Computed values

## EuHfB2O6 (R-3)
r2SCAN meta-GGA results
magnetization M: 0.7 Bohr magnetons per atom

## BeAl2SiN4 (I-42m), (110) surface, ending in BeSiN2 over Al2N2, from the bulk band edges
HSE06 hybrid DFT results
valence band maximum below the vacuum level: 7.8 eV

## IrCo3 (Imm2)
r2SCAN meta-GGA results
absolute local spin moment on Co including SOC: 1.94 Bohr magnetons
absolute local spin moment on Ir including SOC: 0.52 Bohr magnetons
total spin moment M_spin with spin–orbit coupling (SOC): 5.93 μB per formula unit

## inverse spinel nickel(II) aluminate (Imma)
r2SCAN meta-GGA results
largest site-resolved magnetic moment: 1.63 Bohr magnetons
saturation magnetisation μ_0M_s: 0.00 T
magnetic energy difference ΔE = E_other − EFM (lowest-energy other order): -10 meV per magnetic atom

## HfBa3F10 (Cmcm)
r2SCAN meta-GGA results
c-axis hole effective mass: 9.1 m_0
a-axis hole mass mh,a: 23 m_0
mh* along b: 34 m_0

## NpCs2O2Br4 (C2/m)
r²SCAN+rVV10 shifted to the HSE06 gap results
calculated onset energy in excess of the band gap Eg: 0.46 eV
lowest photon energy with direct absorption coefficient α_dir ≥ 10 μm⁻¹: 3.24 eV
α_direct at λ = 589 nm: 0.00 per μm
ideal solar conversion efficiency of a 0.5 micron thick PV cell without phonon-assisted absorption: 3.8 %

## InCu2AgF8 (I-4)
r²SCAN+U results
local magnetic moment on Ag: 0.03 Bohr magnetons

## (210) Rh5NiMg2B2 surface (P4/mbm), outermost layer Mg, subsurface NiRh (out of NiRh3) and Mg
r2SCAN meta-GGA results
work function: 4.3 eV

## (010) PtY2Si surface (Amm2), 4.0 Å slab
HSE12+SOC results
calculated Eg (direct): 0.516 eV

## Ti3O3N2 (Cm), T = 600 K
r2SCAN meta-GGA results
frequency at which the normalised accumulated lattice thermal conductivity reaches 50%: 81 cm-1
frequency at which the normalised accumulated lattice thermal conductivity reaches 90%: 262 cm-1

## ZrMgSb2 (Imm2)
r²SCAN+rVV10 results
perceptual lightness L*: 75
colour parameter a*: -2
b*: 2
C* (CIELAB color): 3

## ZrHfCa2N4 (P2/m)
r2SCAN meta-GGA results
electron effective mass along a direction 12° from [10−1]: 0.31 m_0
effective electron mass in the b direction: 0.33 m_0
electron effective mass along a direction 10° from [101]: 0.34 m_0

## amorphous C79H21 (at.%, 2.171 g/cm3)
r²SCAN+rVV10 results
remark: a learned potential made the glass
harmonic lattice specific heat CV at 100 K: 0.138 J g⁻¹ K⁻¹
harmonic lattice specific heat CV at 150 K: 0.289 J g⁻¹ K⁻¹
harmonic lattice specific heat CV at 200 K: 0.462 J g⁻¹ K⁻¹
harmonic lattice specific heat CV at 250 K: 0.645 J g⁻¹ K⁻¹
harmonic lattice specific heat CV at 300 K: 0.825 J g⁻¹ K⁻¹
harmonic lattice specific heat CV at 400 K: 1.15 J g⁻¹ K⁻¹

## Al3NiSc (Pnma)
r2SCAN meta-GGA results
bulk elastic modulus: 108 GPa

## AcThB4C2 (R-3m), (0001) surface
r2SCAN meta-GGA results
surface energy: 1.3 J m⁻²

## FeOCl-type titanium nitride iodide, T = 600 K
r²SCAN+rVV10 results
median velocity of phonons carrying heat along the worst-conducting direction: 1.6 km/s
τ_median of heat carriers along the axis of smallest κ: 44 ps

## rutile germanium(IV) oxide
r2SCAN meta-GGA results
volume per atom: 9 Å³/atom
expt.: volume = 9.26 Å³/atom (diffraction)

## strontium lutetium oxide (Cmcm), electrons
HSE06+SOC results
(S²σ/τ)_max at T = 300 K: 3.8 ×10¹⁰ W/(m K² s)
(S²σ/τ)_max at T = 600 K: 11 ×10¹⁰ W/(m K² s)
(S²σ/τ)_max at T = 900 K: 19 ×10¹⁰ W/(m K² s)

## PbCa2I6 (P-31m), sheet, 1-layer slab
rVV10 results
valence band maximum below the vacuum level: 6.6 eV

## Ni3Pt4Cu (P4/mmm)
DFT-LDA results
average DOS within approximately ±0.2 eV of the Fermi level: 1.580 states/eV per atom
DOS spin polarization near EF: -27.37 %
maximum local spin moment: 0.554 Bohr magnetons

## C11H18N2O2 (P-1)
r²SCAN+rVV10 results
2p-projected electron count per C site in the occupied bands: 2.8
carbon 2p band centre (filled states only, valence band top at zero): -4.29 eV
1s-projected electron count per H site in the occupied bands: 0.7
hydrogen 1s band centre (filled states only, valence band top at zero): -4.85 eV
2p-projected electron count per O site in the occupied bands: 4.7
oxygen 2p band centre (filled states only, valence band top at zero): -2.84 eV

## ZrLi2TeO6 (R3)
r²SCAN+rVV10 results
mass density: 5.14 g/cm^3
formation energy ΔEcp relative to the most competing phases: -4 meV atom⁻¹
cohesive energy of the solid: 5.24 eV atom⁻¹

## Mg2TeO5 (C2/c), neutral Te vacancy (V_Te), 48-atom supercell
r2SCAN meta-GGA results
cell spin magnetic moment: 6 Bohr magnetons
maximum local spin moment: 1.163 Bohr magnetons

## orthorhombic Al6Mn
r2SCAN meta-GGA results
energy lowering from the most stable collinear to a spiral spin structure: 0.0 meV per magnetic atom
fractional lowering of the spin-twist energy by competing exchange: 20 %
departure from collinearity between the closest mutually rotated neighbouring moments in the spiral: 0.00 degrees
magnitude of the spin-spiral wave vector q: 0 ° per nm

## B1 zirconium(IV) carbide, electrons
r²SCAN+SOC results
remark: The undoped crystal's own electrons and holes change the coefficient by 10 μV/K or more up to 10²¹ per cm³ at 300 K, up to 10²¹ at 600 K and up to 10²¹ at 900 K, and the second set's often at heavier doping and lower temperature too. Those values hang on the overlap, and on giving electrons and holes the same relaxation time. r2SCAN can close a real gap. HSE06 gives these bands no gap
thermopower at 300 K for a doping level of 1e+18 cm⁻³: -10 μV K⁻¹
thermopower at 300 K for a doping level of 1e+19 cm⁻³: -10 μV K⁻¹
thermopower at 300 K for a doping level of 1e+20 cm⁻³: -10 μV K⁻¹
thermopower at 300 K for a doping level of 1e+21 cm⁻³: -11 μV K⁻¹

## VSnS2Se2 (P-3m1)
DFT-LDA results
volume per atom: 20 Å³/atom

## C32H28F6N8O4Zn (P-1), F vacancy, site 2i at 0.5 1.0 0.66
r²SCAN+rVV10 with HSE06 band edges results
ZPL (h⁺ capture at q = -1): 3.76 eV
relaxation energy for hole capture in charge state -1: 1.04 eV
mean energy of the phonons coupled to hole capture by a centre of charge -1: 123 meV
classical barrier for nonradiative hole capture in charge state -1: 1.79 eV
emission peak energy for radiative hole capture in charge state -1: 2.73 eV
full width at half maximum of the emission band at 300 K for hole capture at charge -1: 0.85 eV

## LiAlSi2O6 (C2/c), Ni on Li's site, in the growth that favours it most
r²SCAN with HSE06 band edges results
remark: further charges may be stable
defect formation energy at the valence band maximum (q = +3): -2.35 eV
defect formation energy at the valence band maximum (q = +2): -2.99 eV
defect formation energy at the valence band maximum (q = +1): -2.69 eV
defect formation energy at the valence band maximum (q = 0): 1.87 eV
defect formation energy at the valence band maximum (q = -1): 8.00 eV
defect formation energy at the valence band maximum (q = -2): 14.46 eV

## In2Al2PAsSb2 (Fmm2)
DFT (PBEsol) results
lowest optical-branch frequency at the BZ center (negative for an imaginary mode): 56.85 cm-1

## Ag2Pd5Ta (I4/mmm)
r2SCAN meta-GGA results
⟨V_Bader⟩(Ta): 12.8 Å³
⟨V_Bader⟩(Pd): 16.0 Å³
⟨V_Bader⟩(Ag): 16.1 Å³

## half-Heusler yttrium platinum antimonide
r2SCAN meta-GGA results
remark: signs depend on the cell's orientation
d14 coefficient: 6.7 pC/N

## α-bismuth sesquioxide, Pb-for-Bi substitution (Pb_Bi), Wyckoff 4e, fractional coordinates (0.02, 0.18, 0.36), defect formation energy minimized over allowed chemical potentials
r²SCAN with HSE06 band edges results
defect formation energy at the valence band maximum (q = 0): 1.07 eV
defect formation energy at the valence band maximum (q = -1): 1.77 eV